DFT results

We ran DFT-r2SCAN on a random alloy of Ni0.5Pd0.5Si (Pnma) and found that its V/N is 13.4 Å³/atom.
When NTlZr₃ (Pm-3m, cubic) is calculated with DFT-r2SCAN, the V/N is 18.4 Å³/atom.
We ran r2SCAN+U on the random-alloy phase of VₓCr₁₋ₓO₂ (x = 0.5) (Cmmm, orthorhombic) (remark: The cell didn't keep the structure that is given, since the atoms of one kind of site moved 0.22 Å together, so its values are those of a distorted form) and found that its V/N is 9.9 Å³/atom.
When Ni2CuIn2 (P-3m1) (+3% biaxial strain in the (0001) plane) is calculated with DFT-r2SCAN, the V/N is 16.4 Å³/atom.
When Ga₂MgSe₂Te₂ (C2, monoclinic) is calculated with r2SCAN+rVV10, the V/N is 28.5 Å³/atom.
We ran DFT-PBEsol on iron(III) arsenate (FeAsO₄) (I4₁md, tetragonal) and found that its V/N is 9.0 Å³/atom. Experimentally, FeAsO4 (P21/c) has a volume of 12.36 Å³/atom (diffraction).
We ran DFT-r2SCAN on Sc5Mg4Au (P4/mmm) and found that its V/N is 22.3 Å³/atom.
When AlAuCaIn (Cmc2₁, orthorhombic) is calculated with DFT-PBEsol, the V/N is 21.2 Å³/atom.